[HISS] FeVO3 (space group R-3): calculated HISS band gap = 2.91 eV, calculated HISS minimum direct gap minus fundamental gap = 0.18 eV
[HISS] rock-salt SnTe (space group Fm-3m): calculated HISS band gap = 0.26 eV, calculated HISS minimum direct gap minus fundamental gap = 0.00 eV [observed: band gap 0.18 eV (rock salt)]